According to PBEsol+DMFT, monoclinic NbAs2 (niobium diarsenide) in C2/m, No. 12 (biaxially strained by +1.2% in the (001) plane) has an electronic heat capacity coefficient γ of 0.552 mJ/(mol K²). When NbAs2 (C2/m) is measured, the Sommerfeld coefficient is 0.45 mJ/(mol K²) (from the specific heat, on a single crystal).
At the DFT (r2SCAN) level, orthorhombic Ti3VNi2 in Pmma, No. 51 shows an energy above hull of 30 meV/atom, a cohesive energy of 4.92 eV/atom, a states at Fermi level of 0.86 per eV per atom, an unenhanced Sommerfeld coefficient of 12.18 mJ/(mol K²) and a density of 6.14 g/cm³.
According to DFT (r2SCAN), tetragonal La2CuZnAs2O2 in P-4m2, No. 115 has an isochoric heat capacity (50 K) of 59.2 J/(mol K), an isochoric heat capacity (100 K) of 118.4 J/(mol K), an isochoric heat capacity (200 K) of 165.6 J/(mol K), an isochoric heat capacity (298 K) of 181.6 J/(mol K), an isochoric heat capacity (600 K) of 194.4 J/(mol K) and an isochoric heat capacity (1000 K) of 197.6 J/(mol K).
According to PBEsol+DMFT, Ti12Cu3Ni in I4/mmm has an electronic heat capacity coefficient γ of 36.24 mJ/(mol K²).
At the PBEsol+DMFT level, cubic TaIrCo4 in F-43m, No. 216 (biaxially strained by +0.75% in the (001) plane) shows an electronic heat capacity coefficient γ of 76.92 mJ/(mol K²).
At the DFT (r2SCAN) level, YPt2ZnAl in I-4m2 shows an energy above hull of 39 meV/atom, a cohesive energy of 5.15 eV/atom, a states at Fermi level of 0.43 per eV per atom, an unenhanced Sommerfeld coefficient of 5.10 mJ/(mol K²), a density of 10.42 g/cm³ and a formation energy with spin-orbit coupling of -1.023 eV/atom.
According to DFT (r2SCAN), monoclinic Fe4Rh2Pd5 in C2/m, No. 12 has an energy above hull of 77 meV/atom, a cohesive energy of 4.66 eV/atom, a states at Fermi level of 0.59 per eV per atom, an unenhanced Sommerfeld coefficient of 15.4 mJ/(mol K²) and a density of 10.38 g/cm³.
At the r²SCAN+rVV10 level, triclinic Li2C2N8·2H2O in P-1, No. 2 shows a vibrational entropy (50 K) of 16 J/(mol K), a vibrational entropy (100 K) of 54 J/(mol K), a vibrational entropy (200 K) of 133 J/(mol K), a vibrational entropy (298 K) of 205 J/(mol K), a vibrational entropy (600 K) of 389 J/(mol K) and a vibrational entropy (1000 K) of 567 J/(mol K).
At the DFT (r2SCAN) level, Na2Tl3RuO6 in C2/m shows an energy above hull of 85 meV/atom, a cohesive energy of 3.73 eV/atom, a states at Fermi level of 0.16 per eV per atom, an unenhanced Sommerfeld coefficient of 4.6 mJ/(mol K²), a density of 8.22 g/cm³ and a formation energy with spin-orbit coupling of -1.054 eV/atom.
At the r²SCAN, harmonic, at constant volume level, inverse spinel Zn2SnO4 in Imma shows a harmonic heat capacity at 298 K by r2SCAN of 137.2 J/(mol K).
According to PBEsol+DMFT, tetragonal Ca2IrNi3P4 in P-4m2, No. 115 (under 16 GPa pressure) has an electronic heat capacity coefficient γ of 12.40 mJ/(mol K²).
At the DFT (r2SCAN) level, orthorhombic HfOsSi in Ima2, No. 46 shows an energy above hull of 0.0 meV/atom, a cohesive energy of 7.29 eV/atom, a states at Fermi level of 0.26 per eV per atom, an unenhanced Sommerfeld coefficient of 1.80 mJ/(mol K²), a density of 14.13 g/cm³ and a formation energy with spin-orbit coupling of -0.903 eV/atom.
At the r²SCAN+rVV10 level, tetragonal LaAuBi2 in I4/mmm, No. 139 shows an energy above hull of 66 meV/atom, a cohesive energy of 4.01 eV/atom, a states at Fermi level of 0.40 per eV per atom, an unenhanced Sommerfeld coefficient of 3.80 mJ/(mol K²), a density of 11.31 g/cm³ and a formation energy with spin-orbit coupling of -0.713 eV/atom.
According to a learned potential, harmonic, on a structure that the potential relaxed and DFT didn't, Sr3Fe3TaSi2O14 in P321 has a ratio of the lowest phonon gap's upper edge to its lower (1 if there is no gap) by a learned potential of 1.03, a zero-point energy by a learned potential of 72.5 meV per atom and a vibrational entropy at 298 K by a learned potential of 467 J/(mol K).
According to PBEsol+DMFT, cubic FeGe (iron germanide) in Pm-3m, No. 221 has an electronic heat capacity coefficient γ of 1.180 mJ/(mol K²). Experimentally, FeGe (P213) has a Sommerfeld coefficient of 10.6 mJ/(mol K²) (at low temperatures, from the heat capacity, on single crystals).
According to DFT (r2SCAN), SrRuSi2 in P21/m has an energy above hull of 18 meV/atom, a cohesive energy of 4.98 eV/atom, a states at Fermi level of 0.38 per eV per atom, an unenhanced Sommerfeld coefficient of 3.60 mJ/(mol K²) and a density of 5.28 g/cm³.
At the r²SCAN+rVV10 level, a-Ta0.52Sc0.26Hf0.17Si0.05O2.13 (remark: a learned potential made the glass) shows a vibrational entropy at 300 K of 2.32 k_B per atom and a zero-point energy of 72.4 meV/atom.
At the DFT (r2SCAN) level, orthorhombic Ga (gallium) in Cmce, No. 64 shows a vibrational entropy (50 K) of 5.8 J/(mol K), a vibrational entropy (100 K) of 15.7 J/(mol K), a vibrational entropy (200 K) of 30.2 J/(mol K), a vibrational entropy (298 K) of 39.6 J/(mol K), a vibrational entropy (600 K) of 56.7 J/(mol K) and a vibrational entropy (1000 K) of 69.3 J/(mol K). As measured, it has a standard entropy of 41 J/(mol K) (orthorhombic).
According to r²SCAN+U+rVV10, cubic Fr2MnI6 in Fm-3m, No. 225 has an energy above hull of 74 meV/atom, a states at Fermi level of 0.56 per eV per atom, an unenhanced Sommerfeld coefficient of 11.88 mJ/(mol K²), a density of 5.65 g/cm³ and a formation energy with spin-orbit coupling of -1.033 eV/atom.
According to r²SCAN+rVV10, monoclinic Hf2VSe6 in C2/m, No. 12 has an energy above hull of 57 meV/atom, a cohesive energy of 5.10 eV/atom, a states at Fermi level of 0.36 per eV per atom, an unenhanced Sommerfeld coefficient of 7.74 mJ/(mol K²), a density of 6.69 g/cm³ and a formation energy with spin-orbit coupling of -1.262 eV/atom.
At the DFT (PBEsol) level, calcite-type indium borate (InBO3) shows a mean linear thermal expansion coefficient at 300 K of 4.795 10⁻⁶/K, a mean Grüneisen parameter at 300 K of 0.892, a heat capacity at constant pressure at 300 K of 81.05 J/(mol K) and an entropy at 298.15 K of 78.75 J/(mol K).
According to DFT (r2SCAN), PbTaSe2 in P-6m2 has an energy above hull of 0.0 meV/atom, a cohesive energy of 4.72 eV/atom, a states at Fermi level of 0.44 per eV per atom, an unenhanced Sommerfeld coefficient of 4.16 mJ/(mol K²), a density of 9.25 g/cm³ and a formation energy with spin-orbit coupling of -0.755 eV/atom. Measurements on it find a Sommerfeld coefficient of 5.96 mJ/(mol K²) (from the heat capacity, on a single crystal).
At the PBEsol+DMFT level, TaNb4Se4 in I4/m shows an electronic heat capacity coefficient γ of 10.584 mJ/(mol K²).
At the r²SCAN, harmonic, at constant volume level, cubic Lu6Os6Ga16Si in Fm-3m, No. 225 shows a harmonic heat capacity at 298 K by r2SCAN of 687 J/(mol K).
At the PBEsol+DMFT level, Pb2RuTaO6 in P4/mmm (-2% biaxial strain in the (110) plane) shows an electronic heat capacity coefficient γ of 23.64 mJ/(mol K²).
According to DFT (r2SCAN), orthorhombic Sr2NiRh in Amm2, No. 38 has an energy above hull of 43 meV/atom, a cohesive energy of 3.57 eV/atom, a states at Fermi level of 0.43 per eV per atom, an unenhanced Sommerfeld coefficient of 4.08 mJ/(mol K²) and a density of 5.27 g/cm³.
According to PBEsol+DMFT, monoclinic Ti2Ta2C3 in C2/m, No. 12 has an electronic heat capacity coefficient γ of 4.480 mJ/(mol K²).
According to r²SCAN+rVV10, monoclinic CdBeTe2 in Cm, No. 8 has an isochoric heat capacity (50 K) of 38.8 J/(mol K), an isochoric heat capacity (100 K) of 63.2 J/(mol K), an isochoric heat capacity (200 K) of 83.2 J/(mol K), an isochoric heat capacity (298 K) of 91.2 J/(mol K), an isochoric heat capacity (600 K) of 97.2 J/(mol K) and an isochoric heat capacity (1000 K) of 98.8 J/(mol K).
At the r²SCAN, harmonic, at constant volume level, rhombohedral Na5Ca2N in R-3m, No. 166 shows a harmonic heat capacity at 298 K by r2SCAN of 188.8 J/(mol K).
At the r²SCAN+rVV10 level, trigonal WMo3Te2Se6 in P3m1, No. 156 shows an isochoric heat capacity (50 K) of 68 J/(mol K), an isochoric heat capacity (100 K) of 170 J/(mol K), an isochoric heat capacity (200 K) of 253 J/(mol K), an isochoric heat capacity (298 K) of 277 J/(mol K), an isochoric heat capacity (600 K) of 294 J/(mol K) and an isochoric heat capacity (1000 K) of 298 J/(mol K).
According to DFT (r2SCAN), triclinic Mg4Ga2Sn3 in P-1, No. 2 has an energy above hull of 116 meV/atom, a cohesive energy of 2.54 eV/atom, a states at Fermi level of 0.34 per eV per atom, an unenhanced Sommerfeld coefficient of 7.11 mJ/(mol K²), a density of 4.83 g/cm³ and a formation energy with spin-orbit coupling of -0.066 eV/atom.
According to PBEsol+DMFT, monoclinic La2Co2Ge2N in C2/m, No. 12 has an electronic heat capacity coefficient γ of 22.400 mJ/(mol K²).